Formula; Symmetry; System; measured; Method; Remark; Result
NiAlSb; #156; -; -; PET-MAD, harmonic, at constant volume, on a structure that the potential relaxed and DFT didn't; -; harmonic heat capacity at 298 K by a learned potential 69.0 J/(mol K)
MnNbPdSe4; #8; -; -; DFT-r2SCAN; -; "formation energy relative to the convex hull 118 meV/atom; E_coh 4.12 eV per atom; density of states at the Fermi energy 0.47 per eV per atom; unrenormalised electronic heat capacity coefficient 7.70 mJ/(mol K²); mass density 6.45 g cm⁻³"
NiTa2S6; #12; atomically thin sheet, 2-layer; -; PBEsol+DMFT; -; Sommerfeld coefficient γ 3.681 mJ/(mol K²)
NbAl2; Cmmm; -; -; DFT-r2SCAN; -; "formation energy relative to the convex hull 55 meV/atom; E_coh 4.94 eV per atom; density of states at the Fermi energy 0.42 per eV per atom; unrenormalised electronic heat capacity coefficient 2.97 mJ/(mol K²); mass density 5.05 g cm⁻³"
anticotunnite Li2O; -; -; Li2O (Fm-3m): standard entropy = 37.6 J/(mol K) (298 K); DFT-r2SCAN; -; "vib. entropy (50 K) 0.9 J/(mol K); vib. entropy (100 K) 5.4 J/(mol K); vib. entropy (200 K) 22.8 J/(mol K); vib. entropy (298 K) 41.1 J/(mol K); vib. entropy (600 K) 84.3 J/(mol K); vib. entropy (1000 K) 120.3 J/(mol K)"
CrPuS3; #62; -; -; DFT-r2SCAN; -; "formation energy relative to the convex hull 2 meV/atom; E_coh 4.72 eV per atom; density of states at the Fermi energy 0.08 per eV per atom; unrenormalised electronic heat capacity coefficient 0.90 mJ/(mol K²); mass density 6.98 g cm⁻³; spin-orbit-corrected formation energy per atom -1.586 eV per atom"
Y4Al2O; #139; -; -; a learned potential, harmonic, on a structure that the potential relaxed and DFT didn't; -; "upper-to-lower edge frequency ratio of the lowest phonon band gap (machine-learning potential, 1 if no gap) 1.57; ZPE (MLIP) 34.9 meV/atom; S_vib (298 K, MLIP) 227.5 J/(mol K)"
Sr2AlSi2; C2/m; -; -; DFT-r2SCAN; -; "formation energy relative to the convex hull 75 meV/atom; E_coh 3.73 eV per atom; density of states at the Fermi energy 0.39 per eV per atom; unrenormalised electronic heat capacity coefficient 4.60 mJ/(mol K²); mass density 3.27 g cm⁻³"
CrCo8; #139; -; -; PBEsol+DMFT; -; Sommerfeld coefficient γ 69.777 mJ/(mol K²)
NiSn with 1 of 10 Ni atoms replaced by Co and 5 of 10 Sn atoms by Al; -; -; -; DFT-r2SCAN; it fails the test of stability; "volume change relative to the constituent elements -6.75 %; energy of formation ΔEf -0.231 eV/atom; formation energy relative to competing phases 0.23 eV/atom"
YMn2GeN; #63; -; -; DFT-r2SCAN; -; "formation energy relative to the convex hull 37 meV/atom; E_coh 4.71 eV per atom; density of states at the Fermi energy 0.39 per eV per atom; unrenormalised electronic heat capacity coefficient 4.55 mJ/(mol K²); mass density 6.31 g cm⁻³"
Si0.71Al0.23B0.06O1.855 glass; -; -; -; r2SCAN+rVV10; a learned potential made the glass; "vibrational entropy (300 K) 1.70 k_B per atom; vibrational zero-point energy 103 meV/atom"
Ni14IrZn; #38; -; -; DFT-r2SCAN; -; "formation energy relative to the convex hull 34 meV/atom; E_coh 4.61 eV per atom; density of states at the Fermi energy 1.13 per eV per atom; unrenormalised electronic heat capacity coefficient 42.4 mJ/(mol K²); mass density 10.21 g cm⁻³; spin-orbit-corrected formation energy per atom -0.002 eV per atom"
La2CuAg3; Pmm2; -; -; DFT-r2SCAN; -; "formation energy relative to the convex hull 21 meV/atom; E_coh 3.65 eV per atom; density of states at the Fermi energy 0.67 per eV per atom; unrenormalised electronic heat capacity coefficient 9.48 mJ/(mol K²); mass density 7.71 g cm⁻³"
HoRh3C; #221; -; -; DFT-r2SCAN; -; "formation energy relative to the convex hull 20 meV/atom; density of states at the Fermi energy 0.09 per eV per atom; unrenormalised electronic heat capacity coefficient 1.05 mJ/(mol K²); mass density 11.4 g cm⁻³"
YTa4Mn5; #123; in the YHf4Mn5 lattice; -; PBEsol+DMFT; -; Sommerfeld coefficient γ 59.09 mJ/(mol K²)
VNi3Zn2; P4/mmm; -; -; DFT-r2SCAN; -; "formation energy relative to the convex hull 12 meV/atom; E_coh 3.82 eV per atom; density of states at the Fermi energy 0.58 per eV per atom; unrenormalised electronic heat capacity coefficient 8.22 mJ/(mol K²); mass density 8.55 g cm⁻³"
CoCu2; P-3m1; -; -; PBEsol+DMFT; -; Sommerfeld coefficient γ 26.382 mJ/(mol K²)
Ba2Al3Si; #25; -; -; DFT-r2SCAN; -; "formation energy relative to the convex hull 15 meV/atom; E_coh 3.62 eV per atom; density of states at the Fermi energy 0.52 per eV per atom; unrenormalised electronic heat capacity coefficient 7.32 mJ/(mol K²); mass density 3.56 g cm⁻³"
NiMn4N5; #87; -; -; r2SCAN, harmonic, at constant volume; -; harmonic vibrational heat capacity at 298 K calculated with r2SCAN 201 J/(mol K)
TlSbTe2; #166; -; -; r2SCAN+rVV10; -; "heat capacity at 50 K and constant volume 69.2 J/(mol K); heat capacity at 100 K and constant volume 90.0 J/(mol K); heat capacity at 200 K and constant volume 97.2 J/(mol K); heat capacity at 298 K and constant volume 98.4 J/(mol K); heat capacity at 600 K and constant volume 99.6 J/(mol K); heat capacity at 1000 K and constant volume 99.6 J/(mol K)"
Ti2FeNiPt2Ga2; #115; -; -; DFT-r2SCAN; -; "formation energy relative to the convex hull 43 meV/atom; E_coh 5.14 eV per atom; density of states at the Fermi energy 0.48 per eV per atom; unrenormalised electronic heat capacity coefficient 9.12 mJ/(mol K²); mass density 11 g cm⁻³; spin-orbit-corrected formation energy per atom -0.666 eV per atom"
Zr2Co2Al; #71; (100) surface plane, 4.0 Å thick film; -; PBEsol+DMFT; -; Sommerfeld coefficient γ 6.780 mJ/(mol K²)
TlAmSe2; R-3m; -; -; r2SCAN+rVV10; -; "formation energy relative to the convex hull 0.0 meV/atom; E_coh 3.94 eV per atom; density of states at the Fermi energy 0.51 per eV per atom; unrenormalised electronic heat capacity coefficient 4.80 mJ/(mol K²); mass density 8.50 g cm⁻³; spin-orbit-corrected formation energy per atom -1.340 eV per atom"
alpha-Na3AlF6; -; -; standard entropy = 238.5 J/(mol K) (298.15 K, evaluated compilation); DFT-r2SCAN; -; "vib. entropy (50 K) 16 J/(mol K); vib. entropy (100 K) 60 J/(mol K); vib. entropy (200 K) 155 J/(mol K); vib. entropy (298 K) 232 J/(mol K); vib. entropy (600 K) 389 J/(mol K); vib. entropy (1000 K) 513 J/(mol K)"
La2Rh4GaGe3; #115; -; -; DFT-r2SCAN; -; "formation energy relative to the convex hull 16 meV/atom; E_coh 5.35 eV per atom; density of states at the Fermi energy 0.67 per eV per atom; unrenormalised electronic heat capacity coefficient 15.8 mJ/(mol K²); mass density 8.72 g cm⁻³"
Cd4Se3S; Pmn21; -; -; r2SCAN+rVV10; -; "vib. entropy (50 K) 65.6 J/(mol K); vib. entropy (100 K) 144.0 J/(mol K); vib. entropy (200 K) 257.6 J/(mol K); vib. entropy (298 K) 332.0 J/(mol K); vib. entropy (600 K) 468.0 J/(mol K); vib. entropy (1000 K) 568.8 J/(mol K)"
Cr4MnAl; #123; -; -; DFT-r2SCAN; -; "formation energy relative to the convex hull 64 meV/atom; E_coh 3.51 eV per atom; density of states at the Fermi energy 0.43 per eV per atom; unrenormalised electronic heat capacity coefficient 6.00 mJ/(mol K²); mass density 5.91 g cm⁻³"
SrPdTe; P-6m2; -; -; r2SCAN+rVV10; -; "formation energy relative to the convex hull 83 meV/atom; E_coh 4.24 eV per atom; density of states at the Fermi energy 0.11 per eV per atom; unrenormalised electronic heat capacity coefficient 0.78 mJ/(mol K²); mass density 6.76 g cm⁻³; spin-orbit-corrected formation energy per atom -1.267 eV per atom"
LaAuZn2Ga; #44; -; -; DFT-r2SCAN; -; "formation energy relative to the convex hull 38 meV/atom; E_coh 3.20 eV per atom; density of states at the Fermi energy 0.55 per eV per atom; unrenormalised electronic heat capacity coefficient 6.50 mJ/(mol K²); mass density 8.86 g cm⁻³; spin-orbit-corrected formation energy per atom -0.584 eV per atom"
Er3O2F5; #62; -; -; DFT-r2SCAN; -; "vib. entropy (50 K) 17 J/(mol K); vib. entropy (100 K) 63 J/(mol K); vib. entropy (200 K) 158 J/(mol K); vib. entropy (298 K) 236 J/(mol K); vib. entropy (600 K) 393 J/(mol K); vib. entropy (1000 K) 517 J/(mol K)"
Al0.43Ti0.36Hf0.21O1.785 glass; -; -; -; r2SCAN+rVV10; a learned potential made the glass; "vibrational entropy (300 K) 1.90 k_B per atom; vibrational zero-point energy 80.2 meV/atom"